Simulation summary

Cs2Mg2W3O12 in P2_13, no. 198 / r²SCAN (remark: without LO-TO splitting) / highest Γ-point phonon frequency 988 cm^-1
Mg2PdB2 in P-6m2, no. 187 / r²SCAN with the coupling to phonons / r2SCAN Sommerfeld coefficient 4.67 mJ/(mol K²)
SrCrO3 in P4/mmm / r²SCAN+U / largest atom-resolved magnetic moment 1.62 μ_B / saturation magnetization 0.00 T / energy of the lowest non-ferromagnetic order relative to the ferromagnetic state -58.3 meV per magnetic atom [experimental value: SrCrO3 (tetragonal perovskite, P4/mmm): ordered moment 0.8 μB (for Cr, minority tetragonal phase)]
NaCa2Pd2 in Immm, no. 71 / r²SCAN / net magnetization 0.0 Bohr magnetons per atom
Cu2MgO4 in C2/m, no. 12 / r²SCAN / volume 10 Å^3/atom
GdRhBi in Pnma, no. 62 / PBE / formation enthalpy -0.7 eV atom⁻¹
MnO2 in Fd-3m, start: HSE06 / DFT (HSE06) / energy gap Eg of the HSE06 starting point for one-shot GW 3.13 eV
LiPtBi in F-43m / isotropic Eliashberg theory in PBEsol / superconducting critical temperature Tc from the isotropic Eliashberg equations 1.2 K
cristobalite-type BPO4, ε_biax = +0.5% in the (110) plane / PBEsol / volume 11 Å^3/atom [experimental value: unstrained BPO4 (I-4): volume 10.38 Å³/atom (diffraction)]
VNbO4 in I-4m2, no. 119 / SCAN (remark: doubtful: differences from other cells or methods may come from unequal k-meshes, smearings or other settings) / electron spin polarization in an energy window around EF 77.63 %
GeSi2N4 in P21/m / PBE / computed direct band gap 3.700 eV
Sc2TaWC4 in R-3m / anisotropic Eliashberg theory in PBEsol / superconducting transition temperature from anisotropic Eliashberg theory 9.2 K
TiP2O6F2 in P-3m1, no. 164 / r²SCAN+rVV10 (remark: without LO-TO splitting) / highest Γ-point phonon frequency 1171 cm^-1
Na3LiFeO3 in Cc / PBE+U / unit-cell edge length a 10.68 Å / unit-cell parameter b 5.650 Å / length of lattice vector c 8.385 Å / β (conventional cell) 116.7 deg
FePO4 in P1, no. 1 / HSE06 / computed minimum vertical gap between the valence and conduction bands 4.36 eV
TcN4Cl2 in I4/mmm, no. 139 / r²SCAN+rVV10 / D_calc 3.24 g/cc / energy above the lowest-energy combination of other phases 5 meV atom⁻¹ / cohesive energy 4.48 eV atom⁻¹ / density of states at the Fermi energy 0.24 per eV per atom
bcc Ta / PBEsol / volume 18 Å^3/atom [experimental value: volume 18.06 Å³/atom (diffraction)]
TlB6 in Pm-3m, no. 221 / PBEsol with the coupling to phonons / electronic specific heat coefficient γ 12.50 mJ/(mol K²)
MoAs2P2 in C2/c / r²SCAN / energy above the lowest-energy combination of other phases 133 meV atom⁻¹ / cohesive energy 3.83 eV atom⁻¹ / density of states at the Fermi energy 0.13 per eV per atom
zinc-blende BP, ε_biax = -3% in the (001) plane / PBEsol / minimum optical phonon frequency ω_min at the Γ point (imaginary modes negative) 847.6 cm^-1 / ⟨ε∞⟩ 9.339 / directionally averaged long-wavelength refractive index 3.056 / optical anisotropy Δn (ne − no) 0.112 [experimental value: unstrained BP (F-43m): electronic permittivity 7.8 (300 K); unstrained BP (zincblende, F-43m): refractive index 3.1 (300 K)]
LuAlF6 in Fm-3m, no. 225 / r²SCAN0 / volume 15 Å^3/atom
FrIF in I4/mmm, no. 139 / r²SCAN / formation enthalpy -1.9 eV atom⁻¹
CaCd2 in Fd-3m / PBE / D_calc 5.66 g/cc / energy above the lowest-energy combination of other phases 20 meV atom⁻¹ / cohesive energy 1.46 eV atom⁻¹ / density of states at the Fermi energy 0.55 per eV per atom
PbGeBr2Cl2 in P2_1, no. 4 / rev-vdW-DF2 / net magnetization 0.0 Bohr magnetons per atom
yellow TlI / HSE06 / computed minimum vertical gap between the valence and conduction bands 2.74 eV [experimental value: band gap 2.79 eV]
BAlP2 in P-4m2, no. 115 / AM05 / volume 16 Å^3/atom
SrAgH3 in Pm-3m, no. 221 / PBEsol with the coupling to phonons / electronic specific heat coefficient γ 0.68 mJ/(mol K²)
Ca3Fe2O5Br2 in I4/mmm / r²SCAN linear response, Monte Carlo / Néel temperature from linear-response theory 641 K
CdZn2Se3(11-20) surface in P3m1, no. 156, slab thickness = 8.3 Å / PBE / surface electron affinity 4.1 eV
zinc-blende AlP, +1.6% axial strain in the [001] direction / PBEsol / electron effective mass m* 0.32 m_0
YPd2In in Fm-3m / PBE / net magnetization 0.0 Bohr magnetons per atom
InGaN2 in P3m1, no. 156 / PET-OMat-S (machine-learned potential) / volume 14 Å^3/atom